DFT results

AgAu (space group P4/nmm), on the lattice of AgIn
functional: WC
computed band gap: 0.00 eV

AgAcCaTe3 (space group P21/m, No. 11), Ca_Ac center
functional: DFT-HSE06
transition level above valence band (0/-1): 0.04 eV
transition level below conduction band (0/-1): 1.44 eV

VTaLi2S4 (space group P-6m2, No. 187)
functional: DFT-HSE06
computed band gap: 0.19 eV

Pb2Ca2IBr7 (space group Cm)
functional: HSE06+D3(BJ)
formation energy: -1.77 eV per atom

Sr2Cu4Sb3As (space group P-4m2)
functional: DFT-r2SCAN
wavelength (dip in reflectance): 620 nm
reflectance (dip in reflectance): 30 %

LaAl3 (space group Pmmn)
functional: SOGGA
formation energy: -0.38 eV per atom
expt.: LaAl3 (P63/mmc): formation enthalpy = -176 kJ/mol (powder, direct calorimetry)

rutile tin(IV) oxide (space group P42/mnm, No. 136), Ga_Sn-Zn_Sn pair
functional: PBE0
remark: the host may rearrange around Ga_Sn–Zn_Sn(0)
binding energy (positive if they attract) (Ga_Sn(0) + Zn_Sn(0) → Ga_Sn–Zn_Sn(0)): 1.38 eV

NiCo5 (space group P-62m, No. 189)
functional: DFT-r2SCAN
states at the Fermi level per eV per atom of its element (Co 3d): 0.74
states at the Fermi level per eV per atom of its element (Ni 3d): 0.74

a-Al0.54Y0.32Sr0.14O1.187N0.162
functional: r2SCAN+rVV10
remark: a learned potential made the glass
harmonic heat capacity (100 K): 0.212 J/(g K)
harmonic heat capacity (150 K): 0.329 J/(g K)
harmonic heat capacity (200 K): 0.423 J/(g K)
harmonic heat capacity (250 K): 0.495 J/(g K)
harmonic heat capacity (300 K): 0.550 J/(g K)
harmonic heat capacity (400 K): 0.624 J/(g K)

beta-stannous telluride, -1.5% [001] uniaxial strain
functional: DFT-r2SCAN
energy relative to the unstrained cell: 3.421 meV/atom
uniaxial stress, positive in tension: -2.135 GPa

fcc Al(110) on top of rhombohedral NaHF2(01-12)
functional: r2SCAN+rVV10 with HSE06 band edges
remark: this method failed a lab check: a barrier's change between two metals on one substrate
electron barrier: 2.15 eV
hole barrier: 7.26 eV

Pt2PdSrO6 (space group Cmmm, No. 65)
functional: DFT-PBEsol
lowest optical phonon at the zone centre (negative if imaginary): 105.3 cm⁻¹

InZn2AgSe4 (space group P-3m1, No. 164)
functional: r2SCAN+rVV10
bulk modulus: 67 GPa

Pd4Y2P3 (space group I-4m2, No. 119)
functional: DFT-r2SCAN
volume: 17.6 Å³ per atom

Pd3Ag3Au2 (space group Pmmm)
functional: DFT-r2SCAN
plasma frequency: 6.10 eV
rms Fermi velocity: 8.55 ×10⁵ m/s
resistivity times mean free path: 12.1 ×10⁻¹⁶ Ω m²
lowest plasma frequency: 5.81 eV
highest plasma frequency: 6.44 eV
resistivity times mean free path along best axis: 11.2 ×10⁻¹⁶ Ω m²

SnTiO4 (space group I41md, No. 109), V_O^0 center, 8b position, fractional coordinates (0, 0.19, 0.76), oxygen-rich conditions
functional: DFT-r2SCAN
unrelaxed formation energy: 5.00 eV
change of net moment: 0.0 μB

strontium dinitrate (space group Pa-3, No. 205)
functional: revTPSS
computed least direct gap: 4.07 eV

ZrSrSi2O7 (space group C2, No. 5), T/K = 600
functional: DFT-r2SCAN
frequency below which heat is carried in 100 nm grains (50%): 112 cm-1
frequency below which heat is carried in 100 nm grains (90%): 476 cm-1

PtNi4La2As3 (space group P-4m2, No. 115)
functional: DFT-r2SCAN
density: 9.06 g/cm³

CoSrSb (space group P63/mmc, No. 194), cell parameters taken from SrPdSb
functional: DFT-PBEsol
computed band gap: 0.00 eV

GaMnCuS3 (space group Cm, No. 8), (010) surface plane
functional: HSE06, as a correction to r2SCAN+rVV10
surface ionisation energy by HSE06: 5.85 eV
surface electron affinity by HSE06: 3.76 eV

NbO2F (space group Ima2)
functional: DFT-r2SCAN
remark: signs depend on the cell's orientation
electrons' part of the Pockels coefficient (r33): -6.01 pm/V
electrons' part of the Pockels coefficient (r51): -1.04 pm/V
electrons' part of the Pockels coefficient (r23): -1.91 pm/V
electrons' part of the Pockels coefficient (r13): -1.16 pm/V
electrons' part of the Pockels coefficient (r42): -1.37 pm/V

Co5AlO8 (space group R-3m)
functional: DFT-HSE06
sizes of the largest moments within atomic spheres (Co): 2.48 μB

TaTmSr2O6 (space group P21/c, No. 14)
functional: DFT-r2SCAN
elastic constant (C46): 5.0 GPa